compound & symmetry & functional & average volume per atom [Å³/atom] & experimental value \\
\hline
Ag3Sn & I4/mmm & GGA-PBEsol & 18.2 & Ag3Sn (Pmmn): volume = 18.49 Å³/atom (diffraction) \\
AlScIn2N4 & Cmmm & rMS-RPBEl & 11.6 & - \\
Al4Fe3 & C2/m & GGA-PBEsol & 13.0 & - \\
CoFe5Mn2 & P4mm & MACE-MPA-0 (machine-learned potential) & 11.6 & - \\
InFeLa2O6 & P21/c & r2SCAN+U & 13.2 & - \\
GaZn2SrSi & I4mm & HSE & 19.9 & - \\
Pd2InAl & Fm-3m & DFT-LDA & 15.3 & - \\
Mg5Hg2S4Se3 & R3m & PET-OMAD-S (machine-learned potential) & 24.8 & - \\